| crystal | space group | system | experiment | theory | remark | result |
|---|---|---|---|---|---|---|
| ordered W0.25Mo0.75Se1.5Te0.5 | Imm2 | neutral interstitial O atom, 24-atom cell | - | rVV10 | doubtful: it relaxed to a cell whose proportions differ from the given one's by over 8% | computed widest DOS gap near the Fermi level EF 0.668 eV; computed occupied-unoccupied gap 0.668 eV |
| Ru2As3P | Pm | - | - | HISS | doubtful: the k-points may have missed a band edge, or a crossing of bands | computed widest DOS gap near the Fermi level EF 1.201 eV; computed occupied-unoccupied gap 1.201 eV |
| Ba2P7Br | P21/m | neutral P vacancy (site 3 of 5), 40-atom cell | - | DD-r2SCANH | - | computed widest DOS gap near the Fermi level EF 1.193 eV; computed occupied-unoccupied gap 1.110 eV; total spin moment per cell 1 Bohr magnetons; maximum local spin moment 0.105 Bohr magnetons |
| K2NiF4-type Ba2ZrO4 | - | Ba-site Cs, 1 in 10 | - | hybrid DFT (HSE06) | - | computed widest DOS gap near the Fermi level EF 4.187 eV; computed occupied-unoccupied gap 0.248 eV; maximum local spin moment 0.495 Bohr magnetons |
| CuBiW2O8 | P1 | W-site vanadium (site 2 of 2), 1 in 8 | undoped CuBiW2O8 (P1): band gap = 1.97 eV (powder, band-edge photoluminescence) | CAM-B3LYP | doubtful: the cells may differ in a second way, such as a distortion that only some of them made, so their differences needn't come from the stated change | computed widest DOS gap near the Fermi level EF 1.575 eV; computed occupied-unoccupied gap 0.000 eV |
| chalcopyrite ZnSiAs2 | I-42d | Te substituting for Si, 1 in 10 | undoped ZnSiAs2 (I-42d): band gap = 1.7 eV | B3PW91 | - | computed widest DOS gap near the Fermi level EF 1.219 eV; computed occupied-unoccupied gap 1.219 eV |
| wolframite-type MgMoO4 | P2/c | - | MgMoO4 (C2/m): band gap = 4.97 eV (single crystal, optical absorption edge) | mBJ | - | computed widest DOS gap near the Fermi level EF 3.243 eV; computed occupied-unoccupied gap 3.243 eV |
| LiYB4H16 | P-42m | neutral H vacancy (site 1 of 3), 44-atom cell | - | r2SCAN+rVV10 | - | computed widest DOS gap near the Fermi level EF 2.771 eV; computed occupied-unoccupied gap 1.985 eV |